Computed values

According to r2SCAN+rVV10 shifted to the HSE06 gap, CsCeTe2 (R-3m) has a refractive index in the long-wavelength limit of 2.26, a high-frequency relative permittivity of 5.12, a n(589 nm) of 2.40, an optical birefringence (λ → ∞) of 0.097, a Δn at 589 nm of 0.138 and a direct optical absorption onset E_onset at 1 μm⁻¹ of 3.43 eV. At the r2SCAN level, Sc2Ti2Sn2O (I4/mmm) shows a calculated Eg of 0.00 eV. According to r2SCAN+rVV10, Rh(100) deposited on cubic CuI(100) has a shortest distance across the interface of 2.53 Å and an interface dipole of -0.356 eV. At the r2SCAN level, V3Rh (Pm-3n) shows a N(EF) of 0.50 per eV per atom. According to r2SCAN+rVV10, C8H6Br2Cu2N4 (P2_1/c) has an effective mass of holes at 7° to the c-axis of 12 m_e, a mh* along b of 16 m_e and a hole effective mass at 7° from the a* axis of 34 m_e. According to r2SCAN and HSE06, CrGeON (Pmc2_1) has a frequency of the highest polar LO mode of 918 cm-1. At the r2SCAN level, Fr3NpF7 (Cm) shows a Np-projected spin moment magnitude from a calculation with spin-orbit coupling of 2.47 μ_B. According to r2SCAN, LaRh2PtB (P4/mmm) (remark: metallic, and in good metals electrons carry most of the heat) has a κe (Wiedemann–Franz, 300 K) of 37 W m-1 K-1, a Pugh ratio (K/G) of 3.53, a longitudinal sound velocity of 4.61 km s⁻¹, a shear-wave speed cs of 2.09 km s⁻¹, a Debye velocity of 2.36 km s⁻¹, a θ_Debye of 280 K and a minimum phonon thermal conductivity of 0.78 W m-1 K-1. At the r2SCAN+rVV10 level, Cs3K2AuBi2 (R-3m) shows a Bi quadrupolar coupling constant CQ (absolute value) of 364 MHz and a highest nuclear quadrupole resonance frequency of bismuth of 60.7 MHz. At the r2SCAN level, Ni4PdAu (F-43m) shows a N(EF) of 0.89 per eV per atom. At the r2SCAN+D3(BJ) level, Al4SnGeTe2 (I-4) shows a calculated Eg of 1.26 eV. According to r2SCAN, Fe13Co3 (Amm2) has a net magnetic moment μ of 2.49 μB/atom. As measured, HfN (Fm-3m) has a volume of 11.53 Å³/atom (diffraction). At the r2SCAN level, HfN (P63/mmc) shows a volume per atom of 11.6 Å3/atom. According to r2SCAN+rVV10, P-6m2 NbN(10-12) on Pm-3m ErMg(100) has an interfacial work of separation of 4.06 J/m², a shortest distance across the interface of 2.18 Å and a work function of NbN minus that of ErMg of 0.95 eV. At the PBEsol+D3 level, MgBeSnPbP2As2 (P1) (remark: doubtful: it includes the strain energy of another functional's geometry) shows a mixing energy relative to MgBeSn2P2As2 and MgBePb2P2As2 in the P1 structure of -5.529 meV per atom. According to r2SCAN, Zr2AuB2 (Cmmm) has a R(450 nm) of 43 %, a R(550 nm) of 40 %, a R(633 nm) of 43 % and a R(650 nm) of 44 %. According to r2SCAN+rVV10, an Au(001)/CrB-type NbB(010) stack has an interfacial work of separation of 3.77 J/m², a work of adhesion Wad (at most 2γ_metal) of 2.79 J/m², a wetting angle of 0 degrees and an interfacial separation of 1.97 Å. According to r2SCAN, SrMg3Rh (Pm-3m) has an avg. Bader vol. (Sr) of 23.9 Å3, an avg. Bader vol. (Mg) of 12.3 Å3 and an avg. Bader vol. (Rh) of 67.9 Å3. According to r2SCAN, Hf4NbRh3 (Pmmm) has an avg. Bader vol. (Hf) of 14.3 Å3, an avg. Bader vol. (Nb) of 19.6 Å3 and an avg. Bader vol. (Rh) of 21.6 Å3. According to r2SCAN with HSE06 band edges, a P vacancy defect in Li4P2S6 (lithium hexathiohypodiphosphate) (P-3m1) (site 2d at 1/3 2/3 0.82, in the growth that favours it most) (remark: further charges may be stable) has a charge-state +3 formation energy (EF at the VB maximum) of 0.49 eV, a charge-state +2 formation energy (EF at the VB maximum) of 0.25 eV, a charge-state +1 formation energy (EF at the VB maximum) of -0.21 eV, a charge-state 0 formation energy (EF at the VB maximum) of 2.04 eV and a charge-state -1 formation energy (EF at the VB maximum) of 4.20 eV. According to r2SCAN+rVV10, Sr4GaP4 (P42/nmc) has a mean atoms-in-molecules (AIM) charge on Sr of 1.43 e, a mean atoms-in-molecules (AIM) charge on Ga of 0.61 e and a mean atoms-in-molecules (AIM) charge on P of -1.58 e. According to r2SCAN, LuCoIr2B2 (Cmmm) has an avg. Bader vol. (Lu) of 12.9 Å3, an avg. Bader vol. (Co) of 10.8 Å3, an avg. Bader vol. (Ir) of 17.4 Å3 and an avg. Bader vol. (B) of 7.3 Å3. According to r2SCAN with HSE06 band edges, S on O's site in Cs3IO5 (Cmcm) (site 8g at 0.19 0.75 0.25) (remark: further charges may be stable) has a ZPL of the conduction-band-to-defect transition (initial charge state +1) of 2.32 eV, a structural relaxation energy after a defect of charge +1 captures an electron of 1.07 eV, an avg. phonon energy (e⁻ capture at q = +1) of 59 meV, a classical electron capture barrier for charge state +1 of 0.37 eV, a photoluminescence peak energy for radiative recombination of a conduction-band electron with the defect in charge state +1 of 1.26 eV and a photoluminescence linewidth at 300 K for recombination of a conduction-band electron with the defect in charge state +1 of 0.65 eV. According to r2SCAN, SrAlSn3 (C2/m) has a Vzz(Sr) of 1.51 ×10²¹ V/m², a strontium electric field gradient (EFG) asymmetry parameter of 0.86, a Sr quadrupolar coupling constant CQ (absolute value) of 11.1 MHz, a highest nuclear quadrupole resonance frequency of strontium of 1.74 MHz, a Vzz(Al) of -1.59 ×10²¹ V/m² and an aluminum electric field gradient (EFG) asymmetry parameter of 0.12. According to r2SCAN, La2PtN2 (I4/mmm) has a modulus of rigidity (G) of 56.5 GPa, an elastic modulus (E) of 148 GPa, a Poisson's ratio (μ) of 0.31, a ρ_calc of 9.31 g/cm3, a bulk modulus under hydrostatic loading of 126 GPa and a universal anisotropy factor AU of 0.61. According to r2SCAN shifted to the HSE06 gap, CsRbTcF6 (P-31c) has an ordinary refractive index at 589 nm of 1.47 and a refractive index n in the crystallographic c direction at λ = 589 nm of 1.46. According to PBEsol, ZrTaPt (P4/nmm) has a volume per atom of 18.6 Å3/atom. At the r2SCAN level, SrPd4Ge (C2/m) shows an occupation n_4d per Pd atom of 9.4, a mean energy of the filled palladium 4d states measured from the Fermi level of -2.79 eV, an occupation n_4s per Ge atom of 1.5, a mean energy of the filled germanium 4s states measured from the Fermi level of -9.01 eV, an occupation n_4p per Ge atom of 2.7 and a mean energy of the filled germanium 4p states measured from the Fermi level of -3.87 eV. According to r2SCAN, BaIrIn (C2/m) has an unscreened Drude plasma energy of 2.54 eV, a lowest principal unscreened plasma frequency of 1.77 eV, a first (lowest) plasmon energy of 10.75 eV, a percentage of solar radiation absorbed by an opaque slab of 51 %, a daylight transmission at 10 nm thickness of 40 % and a spectral width of the indefinite-permittivity range of 0.00 eV. At the HSE06+SOC level, holes in Ag3TaS4 (P-43m) shows a maximum power factor divided by relaxation time at 300 K of 17 ×10¹⁰ W/(m K² s), a maximum power factor divided by relaxation time at 600 K of 42 ×10¹⁰ W/(m K² s) and a maximum power factor divided by relaxation time at 900 K of 61 ×10¹⁰ W/(m K² s). According to r2SCAN, FeNi5 (C2/m) has a stiffness matrix element C46 of -41.0 GPa. At the HSE06 level, YAl5As5Se (P1) shows a volume per atom of 19.4 Å3/atom.